Benchmark for BeAl2O4 (Pnma)

Heat capacity at 300 K
- calculated, a learned potential, quasi-harmonic to first order, at constant pressure, without any electrons' part, on a structure that the potential relaxed and DFT didn't: 104.3 J/(K mol BeAl2O4)
- calculated, r²SCAN, quasi-harmonic to first order, at constant pressure, with the electrons' part, if any: 105.7 J/(K mol BeAl2O4)
- expt.: 106 J/(mol K) (heat capacity, 298.78 K)
- expt.: 25.4 cal/(mol K) (heat capacity, 273 to 373 K)
- expt.: 105.4 J/(mol K) (heat capacity, 298.15 K, evaluated compilation)
- expt.: 106.5 J/(mol K) (heat capacity, chrysoberyl, 273 to 373 K)

Shear modulus
- calculated, PBE0: 162 GPa
- calculated, GGA-PBE: 146 GPa
- calculated, vdW-DF3-opt2: 154 GPa
- calculated, r²SCAN0: 173 GPa
- calculated, r²SCAN: 163 GPa
- calculated, HSE: 163 GPa
- calculated, revPBE: 140 GPa
- calculated, LAK: 166 GPa
- calculated, LDA: 162 GPa
- calculated, BEEF-vdW: 148 GPa
- calculated, GGA-PBEsol: 152 GPa
- calculated, r²SCAN+D4: 166 GPa
- calculated, AM05: 152 GPa
- calculated, vdW-DF2: 140 GPa
- expt.: 160 GPa (single crystal, aggregate average of measured single-crystal elastic constants)
- expt.: 158.58 GPa (olivine, 298 K, Hill average from single-crystal constants, ultrasonic pulse)

Young's modulus
- calculated, MS2: 393 GPa
- calculated, HSE: 397 GPa
- calculated, GGA-PBE: 356 GPa
- calculated, r²SCAN: 398 GPa
- calculated, vdW-DF2: 341 GPa
- calculated, r²SCAN0: 423 GPa
- calculated, GGA-PBEsol: 371 GPa
- calculated, PBE0: 397 GPa
- calculated, optB88-vdW: 372 GPa
- calculated, r²SCAN+D4: 405 GPa
- calculated, revPBE+D3: 378 GPa
- calculated, LDA: 395 GPa
- calculated, HSE06+D3: 417 GPa
- calculated, AM05: 371 GPa
- expt.: 446 GPa
- expt.: 470 GPa (chrysoberyl, single crystal, approximate value)
- expt.: 451 GPa (alexandrite)

Formation energy
- calculated, GGA-PBE: -2.928 eV/atom
- calculated, MS2: -3.086 eV/atom
- calculated, r²SCAN+rVV10: -3.287 eV/atom
- calculated, BLYP: -3.135 eV/atom
- calculated, HSEsol: -3.192 eV/atom
- calculated, vdW-DF3-opt2: -3.191 eV/atom
- calculated, RPBE: -2.74 eV/atom
- calculated, LDA: -3.341 eV/atom
- calculated, GGA-PBEsol: -3.037 eV/atom
- calculated, PBE0: -3.104 eV/atom
- calculated, BEEF-vdW, with its ensemble's spread: -2.96 eV/atom
- calculated, r²SCAN: -3.232 eV/atom
- calculated, revPBE+D3: -2.903 eV/atom
- calculated, HSE: -3.092 eV/atom
- expt.: -2301.2 kJ/mol, or -3.4072 eV/atom (formation enthalpy, orthorhombic, 298 K)
- expt.: -2291.2 kJ/mol, or -3.3923 eV/atom (formation enthalpy, 298 K)
- expt.: -549.4 kcal/mol, or -3.403 eV/atom (formation enthalpy, 298 K)

Transverse speed of sound
- calculated, r²SCAN: 6.64 km/s
- expt.: 6.56 km/s (single crystal, aggregate average of measured single-crystal elastic constants)

Lattice thermal conductivity at 300 K
- calculated, r²SCAN: 28 W/(m K)
- calculated, Boltzmann equation in r²SCAN: 28.4 W/(m K)
- expt.: 0.23 W/(cm K), or 23 W/(m K) (thermal conductivity, alexandrite, 300 K)